Calculated properties

| compound | symmetry | case | functional | remark | result | experiment |
|---|---|---|---|---|---|---|
| orthorhombic TiZrAs2Te2 | No. 44 | - | r2SCAN | - | 44 component of the elastic stiffness tensor in Voigt notation 65.8 GPa; 55 component of the elastic stiffness tensor in Voigt notation 89.4 GPa; 66 component of the elastic stiffness tensor in Voigt notation 53.8 GPa | - |
| monoclinic Bi3Pt2Sb | No. 6 | - | r²SCAN+rVV10 | - | ΔEf -0.32 eV/atom | - |
| Fm-3m CaF2(111) on C2/m ZnV2O6(001) | - | - | r²SCAN+rVV10 with HSE06 band edges | - | valence band offset of CaF2 with respect to ZnV2O6 -2.73 eV; conduction band offset of CaF2 with respect to ZnV2O6 3.18 eV | - |
| hexagonal ScBa3Te5 | No. 193 | - | r²SCAN + SOC | The undoped crystal's own electrons and holes change the coefficient by 10 μV/K or more up to 10²⁰ per cm³ at 300 K, up to 10²¹ at 600 K and up to 10²¹ at 900 K, and the second set's often at heavier doping and lower temperature too. Those values, of which some even have their sign reversed, hang on the overlap, and on giving electrons and holes the same relaxation time. r2SCAN can close a real gap. HSE06 gives these bands no gap | intrinsic Seebeck coefficient along the a axis at 300 K -63 uV/K; intrinsic Seebeck coefficient along the a axis at 600 K -64 uV/K; intrinsic Seebeck coefficient along the a axis at 900 K -55 uV/K; intrinsic Seebeck coefficient along the c axis at 300 K -4 uV/K; intrinsic Seebeck coefficient along the c axis at 600 K 0 uV/K; intrinsic Seebeck coefficient along the c axis at 900 K 4 uV/K | - |
| tetragonal Al2BeC2 | No. 122 | - | r2SCAN | - | calculated min. direct gap 1.00 eV | - |
| orthorhombic ZrS3 | No. 63 | interstitial H | r²SCAN+rVV10 with HSE06 band edges | further charges may be stable | ZPL for capture of a valence-band hole (initial charge state -1) 0.95 eV; relaxation energy E_rel (hole capture, initial charge -1) 0.47 eV; classical hole capture barrier (q = -1) 0.12 eV; vertical emission energy for radiative hole capture by the -1 state 0.48 eV | - |
| tetragonal HfGeO4 | No. 88 | - | SCAN | - | volume 10.3 Å³/atom | volume 10.34 Å³/atom (diffraction) |
| YAB (Al3YB4O12) | - | under 12 GPa | HLE17 | - | calculated band-gap energy 6.39 eV | Al3YB4O12 (R32) at ambient pressure: optical gap 7.5 eV (ultraviolet transmission cutoff) |
| tetragonal Pd2CaP2 | No. 123 | - | r2SCAN | - | n(Pd 4d) per atom summed over filled states 9.3; occupied Pd 4d band centre relative to EF -3.62 eV; n(P 3p) per atom summed over filled states 3.8; occupied P 3p band centre relative to EF -4.76 eV | - |
| D019 SnFe3 | - | -2.4% biaxial strain parallel to (0001) | HSE06 | - | net magnetic moment μ 2.13 Bohr magnetons per atom | unstrained SnFe3 (P63/mmc): saturation moment per atom 1.7 μB (single crystal, 2 K, SQUID magnetometry) |
| tetragonal CrGaCuO4 | No. 91 | - | r²SCAN+U | - | calculated min. direct gap 0.40 eV | - |
| monoclinic MnMgBaF7 | No. 14 | (010) facet, outermost layer 2 F, subsurface BaF, from the bulk band edges | r²SCAN+U | - | conduction band minimum below the vacuum level 4.38 eV | - |
| cubic WNa2O4 | - | temperature: 600, carriers: electrons, doping: 19 | r²SCAN+U | - | effective polar phonon frequency in energy units 50 meV; longitudinal modulus used as AMSET input 105 GPa | - |
| orthorhombic AlYLaGe | No. 38 | - | r2SCAN | - | La 5d partial density of states at the Fermi level per eV per La atom 0.74; La 4f partial density of states at the Fermi level per eV per La atom 0.056; Y 4d partial density of states at the Fermi level per eV per Y atom 0.78; Al 3p partial density of states at the Fermi level per eV per Al atom 0.25; Ge 4s partial density of states at the Fermi level per eV per Ge atom 0.006; Ge 4p partial density of states at the Fermi level per eV per Ge atom 0.11 | - |
| TlHgCl3 | Pnma | (010) surface, 8.6 Å film | HISS | doubtful: it includes the strain energy of another functional's geometry | surface energy σ 0.09 J m⁻² | - |
| monoclinic GaCdCuS3 | No. 8 | - | Boltzmann equation in r²SCAN | - | off-diagonal share of the lattice thermal conductivity at 300 K from r2SCAN Boltzmann transport 1.54 %; κph anisotropy ratio (max/min, 300 K, r2SCAN-BTE) 1.35; lowest directional κL at 300 K (r2SCAN, phonon BTE) 5.36 W/m-K; average phonon broadening relative to mode frequency at 300 K from the BTE with the r2SCAN functional 2.40 %; mean κ_lat at T = 300 K obtained by solving the phonon Boltzmann equation with r2SCAN force constants 6.22 W/m-K | - |